First-principles data

Compound  Space group  Case  Method  Remark  Result  experiment
V$_{5}$Pb  Cmmm, no. 65  -  hybrid DFT (HSE06)  -  min. optical phonon freq. at Γ (imag. as negative) 125.8 1/cm  -
CdSbS$_{2}$Cl  Pnma, no. 62  tellurium substitutional on antimony  r²SCAN with HSE06 band edges  -  ε(+/0) − E$_{v}$ 1.57 eV; donor ionization energy (+/0) 0.84 eV; acceptor ionization energy (0/-) 1.58 eV; E$_{c}$ − ε(0/-) 0.82 eV  -
Ge(111) covered by Ru$_{2}$B$_{3}$  -  -  r²SCAN with HSE06 band edges  this method failed its lab check  n-SBH 0.73 eV; p-SBH -0.07 eV  -
Hf$_{3}$NbCN$_{3}$  Amm2, no. 38  biaxial ε$_{∥}$ = -0.5%, (001) plane  PET-OMAD-S (machine-learned potential)  -  total energy per atom referenced to zero strain 1.154 meV per atom; average in-plane stress (tensile positive) -3.284 GPa  -
P4/mmm CoPt(001) on P4$_{2}$/nmc ZrO$_{2}$(001), lattice match 2  -  -  r²SCAN+rVV10  -  d$_{min}$ (film–substrate) 2.02 Å; interfacial dipole shift 0.0248 eV  -
Sr3BiN  Pm-3m  interstitial H, in the growth that favours it most  r²SCAN+rVV10 with HSE06 band edges  -  ΔE$_{f}$(q = +1) with the Fermi energy at the VBM -0.35 eV; ΔE$_{f}$(q = 0) with the Fermi energy at the VBM 0.57 eV; ΔE$_{f}$(q = -1) with the Fermi energy at the VBM 1.77 eV  -
TlMnBrCl$_{2}$  P4/mmm, no. 123  -  r²SCAN+U+rVV10  -  nearest-neighbour bond length d(Mn–Cl) 2.48 Å; nearest-neighbour bond length d(Mn–Br) 2.67 Å; nearest-neighbour bond length d(Tl–Br) 3.51 Å  -
La2TiVO6  P21/c  -  r²SCAN+U  -  lattice vibrational free energy at 50 K 59 meV per atom; lattice vibrational free energy at 100 K 57 meV per atom; lattice vibrational free energy at 200 K 47 meV per atom; lattice vibrational free energy at 298 K 29 meV per atom; lattice vibrational free energy at 600 K -63 meV per atom; lattice vibrational free energy at 1000 K -242 meV per atom  -
CsCuHgSe$_{2}$  Cmme, no. 67  -  r²SCAN+rVV10  -  E_above_hull 54 meV per atom; E$_{coh}$ 2.83 eV per atom; mass per unit volume 6.32 g/cc; formation energy per atom including spin-orbit coupling -0.626 eV per atom  -
thortveitite-type cadmium pyrovanadate  -  -  DFT (r2SCAN)  -  average volume per atom 14.2 Å3/atom  Cd2V2O7 (P-1): volume = 12.79 Å³/atom (296 K, diffraction)
Co4PdNi  Cm  -  EAM (force field)  -  shear modulus (VRH average) 56.46 GPa; E$_{Hill}$ 152.6 GPa; VRH Poisson's ratio 0.351; aggregate compressional wave velocity V$_{P}$ 5.129 km/s; speed of sound (shear waves, polycrystal) 2.456 km/s; θ$_{D}$^el 360.6 K  -
InGaAl2P4  Cm  under biaxial strain of -1.5% in the (001) plane  PBE0  -  calculated E$_{gap}$ 2.75 eV  -
MnSi$_{4}$P$_{4}$  P1, no. 1  -  DFT (r2SCAN)  -  average Bader volume of Mn 11.6 Å3; average Bader volume of Si 11.2 Å3; average Bader volume of P 22.7 Å3  -
V$_{2}$Si$_{2}$O$_{7}$  P$\bar{1}$, no. 2  -  r²SCAN+U  -  elastic modulus c$_{45}$ -15.2 GPa; elastic modulus c$_{46}$ -5.5 GPa; elastic modulus c$_{56}$ -7.3 GPa  -
BaCo2(PO4)2  P21/c  -  r²SCAN+U  -  K/μ 2.24; longitudinal sound velocity 5.13 km/s; shear sound velocity 2.71 km/s; average sound speed v$_{avg}$ 3.03 km/s; T$_{D}$ 371 K; minimum lattice thermal conductivity 0.99 W m-1 K-1  -
PdPt4InGe  P4/mmm  -  DFT (r2SCAN)  -  electric field gradient V$_{zz}$ at Pd -5.05 ×10²¹ V/m²; EFG asymmetry (Pd) 0.00; magnitude of C$_{Q}$(Pd) 80.6 MHz; max. NQR freq. (Pd) 24.2 MHz; electric field gradient V$_{zz}$ at In -1.90 ×10²¹ V/m²; EFG asymmetry (In) 0.00  -
Zr$_{3}$SiN  Cmcm, no. 63  -  DFT (r2SCAN)  -  shear modulus μ 103 GPa; elastic modulus (E) 258 GPa; ν 0.25; mass per unit volume 6.31 g/cc; B 169 GPa; elastic anisotropy (universal index) 0.36  -
Mg$_{5}$Zn$_{3}$  I4/mcm, no. 140  -  DFT (r2SCAN)  -  mean ε2 over 800–2500 nm (interband only, no Drude term) 83  -
C24H48N2O2  P-1  -  r²SCAN+rVV10  -  average Bader volume of C 7.9 Å3; average Bader volume of H 6.3 Å3; average Bader volume of O 15.1 Å3; average Bader volume of N 11.0 Å3  -
Na2BeS2  Ibam  -  r²SCAN+rVV10  -  shear modulus μ 23 GPa; elastic modulus (E) 59 GPa  -
MgZn$_{5}$S$_{5}$Se  P3m1, no. 156  -  SevenNet-l3i5 (machine-learned potential)  without LO-TO splitting  top zone-centre optical mode 374 1/cm  -
InGa2Al  P4/mmm  -  DFT (r2SCAN)  -  average volume per atom 19.5 Å3/atom  -
Zr$_{3}$TiTa$_{4}$Si$_{4}$  Amm2, no. 38  -  optB86b-vdW  -  near-Fermi-level density of states (DOS, window half-width ≈ 0.4 eV) 0.549 states/eV per atom  -
Na$_{2}$ScSbTe$_{4}$  P2/m, no. 10  -  hybrid DFT (HSE06)  -  calculated E$_{gap}$ 1.44 eV  -
Sr$_{3}$Ti$_{2}$O$_{5}$F$_{4}$  I4/mmm, no. 139  (001) surface, top layer a half layer of F, then Sr  DFT (r2SCAN)  -  surface formation energy 1.00 J/m²  -
Ca$_{2}$AlSn$_{2}$  C2/m, no. 12  -  DFT (r2SCAN)  -  shear modulus μ 17.6 GPa; elastic modulus (E) 46.6 GPa; ν 0.32; mass per unit volume 4.19 g/cc; B 44.0 GPa; elastic anisotropy (universal index) 2.1  -
Mg$_{3}$HgSe$_{4}$  P$\bar{4}$3m, no. 215  -  DFT (LDA)  -  min. optical phonon freq. at Γ (imag. as negative) 39.81 1/cm  -
BaPtBr$_{5}$  C2/c, no. 15  -  r²SCAN+rVV10  -  interband contribution to ε$_{2}$ at 3 eV 4.4; interband contribution to ε$_{2}$ at 5 eV 3.8  -
CaPd3Al2  P6/mmm  -  DFT (r2SCAN)  -  average Bader charge of Ca 1.44 e; average Bader charge of Pd -1.55 e; average Bader charge of Al 1.61 e  -
K$_{2}$NaInCl$_{4}$  P2/m, no. 10  -  r²SCAN+rVV10  -  energy separation between the two highest valence bands 2.06 eV  -
BaBi$_{2}$O$_{4}$  R$\bar{3}$m, no. 166  -  vdW-DF2  -  bulk modulus B$_{0}$ 60 GPa  -
a-HfSrON (27.9 at.% Hf, 10.9 at.% Sr, 50.2 at.% O and 11 at.% N)  -  -  r²SCAN+rVV10  a learned potential made the glass  dens. 8.03 g/cc  -